DFT results

Crystal, Symmetry, System, measured, Theory, Remark, Result
Al3CoNiRu, P4mm, lattice fixed to that of RuIrNiAl3, -, LDA, -, "near-Fermi-level density of states (DOS, window half-width ≈ 0.2 eV) 0.417 states/eV per atom"
Ta2V3CN4, I4/mmm, "(110) surface, 8.4 Å film", -, PBE, -, "near-Fermi-level density of states (DOS, window half-width ≈ 0.2 eV) 0.592 states/eV per atom"
CN2VZr2, P3m1, lattice fixed to that of Ti2VCN2, -, PBE, -, "near-Fermi-level density of states (DOS, window half-width ≈ 0.2 eV) 0.314 states/eV per atom"
Na, Im-3m, -, plasma energy 5.7 eV (by fitting optical data), r²SCAN, -, "near-Fermi-level density of states (DOS, window half-width ≈ 0.2 eV) 0.443 states/eV per atom; Fermi-surface average of vF 11.16 10⁵ m/s; direction-averaged Drude plasma frequency 6.101 eV; bulk resistivity × MFP, directional mean 14.37 10⁻¹⁶ Ω m²"
D022 Al3V, -, -, -, AM05, doubtful, "near-Fermi-level density of states (DOS, window half-width ≈ 0.2 eV) 0.208 states/eV per atom"
RbS2, I4/mmm, -, -, r²SCAN, -, "near-Fermi-level density of states (DOS, window half-width ≈ 0.2 eV) 1.081 states/eV per atom; Fermi-surface average of vF 2.566 10⁵ m/s; direction-averaged Drude plasma frequency 2.820 eV; Drude ħω_p (ab-plane component) 1.954 eV; Drude ħω_p (c-axis component) 4.027 eV; bulk resistivity × MFP, directional mean 18.36 10⁻¹⁶ Ω m²"
CuPSr, P63/mmc, -, -, PBE+D3(BJ), -, "near-Fermi-level density of states (DOS, window half-width ≈ 0.2 eV) 0.121 states/eV per atom"
NbTa2, P-3m1, -, -, PBEsol, -, "near-Fermi-level density of states (DOS, window half-width ≈ 0.2 eV) 1.296 states/eV per atom; Fermi-surface average of vF 3.913 10⁵ m/s; shear modulus (VRH average) 61.87 GPa; Hill Young's modulus EH 168.2 GPa; second-order elastic constant C11 278.3 GPa; second-order elastic constant C12 158.2 GPa"
Zr2RuN, P63/mmc, on the lattice of Zr2RuC, -, r²SCAN, -, "near-Fermi-level density of states (DOS, window half-width ≈ 0.2 eV) 0.371 states/eV per atom"
CoTe2, -, 2D form, -, LDA, -, "near-Fermi-level density of states (DOS, window half-width ≈ 0.2 eV) 0.565 states/eV per atom"
CMo2N2Nb, I4mm, -, -, PBEsol, -, "near-Fermi-level density of states (DOS, window half-width ≈ 0.2 eV) 0.528 states/eV per atom; direction-averaged Drude plasma frequency 5.135 eV; Drude ħω_p (ab-plane component) 6.080 eV; Drude ħω_p (c-axis component) 2.269 eV; bulk resistivity × MFP, directional mean 9.426 10⁻¹⁶ Ω m²; bulk resistivity × MFP, basal plane 6.793 10⁻¹⁶ Ω m²"
Ge2LaRh2, I4/mmm, -, -, WC, -, "near-Fermi-level density of states (DOS, window half-width ≈ 0.2 eV) 0.553 states/eV per atom"
δ′-NNb, P63/mmc, +2% isotropic strain within the (0001) plane, -, WC, -, "near-Fermi-level density of states (DOS, window half-width ≈ 0.2 eV) 0.236 states/eV per atom; Fermi-surface average of vF 4.768 10⁵ m/s"
CNTaTi, P3m1, lattice fixed to that of ZrTaCN, -, revPBE, -, "near-Fermi-level density of states (DOS, window half-width ≈ 0.2 eV) 0.313 states/eV per atom; Fermi-surface average of vF 3.553 10⁵ m/s"
RuNi, P4/mmm, -, -, PBE, -, "near-Fermi-level density of states (DOS, window half-width ≈ 0.2 eV) 1.424 states/eV per atom; direction-averaged Drude plasma frequency 7.265 eV; Drude ħω_p (ab-plane component) 7.465 eV; Drude ħω_p (c-axis component) 6.849 eV; bulk resistivity × MFP, directional mean 4.516 10⁻¹⁶ Ω m²; bulk resistivity × MFP, basal plane 4.461 10⁻¹⁶ Ω m²"
CoTe, P63/mmc, -, -, r²SCAN, doubtful, "near-Fermi-level density of states (DOS, window half-width ≈ 0.2 eV) 0.724 states/eV per atom"
rock-salt CHf, Fm-3m, -, -, WC, -, "near-Fermi-level density of states (DOS, window half-width ≈ 0.2 eV) 0.144 states/eV per atom"
AuCd-type MoPt, -, -, -, PW91, -, "near-Fermi-level density of states (DOS, window half-width ≈ 0.2 eV) 0.766 states/eV per atom; Fermi-surface average of vF 3.643 10⁵ m/s"
hexagonal close-packed Re, -, +2.4% isotropic strain within the (0001) plane, -, PBEsol, -, "near-Fermi-level density of states (DOS, window half-width ≈ 0.2 eV) 0.921 states/eV per atom; direction-averaged Drude plasma frequency 7.210 eV; Drude ħω_p (ab-plane component) 6.645 eV; Drude ħω_p (c-axis component) 8.223 eV; bulk resistivity × MFP, directional mean 5.935 10⁻¹⁶ Ω m²; bulk resistivity × MFP, basal plane 6.753 10⁻¹⁶ Ω m²"
antiperovskite CInSc3, -, -, -, PBEsol, doubtful, "near-Fermi-level density of states (DOS, window half-width ≈ 0.2 eV) 0.152 states/eV per atom"
Ni2Ga3, P-3m1, -, -, PBEsol, -, "near-Fermi-level density of states (DOS, window half-width ≈ 0.2 eV) 0.276 states/eV per atom; shear modulus (VRH average) 73.32 GPa; Hill Young's modulus EH 187.9 GPa; second-order elastic constant C11 233.2 GPa; second-order elastic constant C12 95.04 GPa; second-order elastic constant C13 86.08 GPa"
δ-Al3Ni2, P-3m1, +2% uniaxial strain parallel to [0001], -, PBEsol, -, "near-Fermi-level density of states (DOS, window half-width ≈ 0.2 eV) 0.263 states/eV per atom; direction-averaged Drude plasma frequency 5.332 eV; Drude ħω_p (ab-plane component) 5.746 eV; Drude ħω_p (c-axis component) 4.387 eV; bulk resistivity × MFP, directional mean 13.63 10⁻¹⁶ Ω m²; bulk resistivity × MFP, basal plane 11.82 10⁻¹⁶ Ω m²"
B1 LaP, -, -, -, LDA, -, "near-Fermi-level density of states (DOS, window half-width ≈ 0.2 eV) 0.139 states/eV per atom; shear modulus (VRH average) 47.69 GPa; Hill Young's modulus EH 119.8 GPa; second-order elastic constant C11 191.8 GPa; second-order elastic constant C12 27.16 GPa; second-order elastic constant C44 32.54 GPa"
AuInSn, P4/nmm, -, -, PBEsol, -, "near-Fermi-level density of states (DOS, window half-width ≈ 0.2 eV) 0.389 states/eV per atom"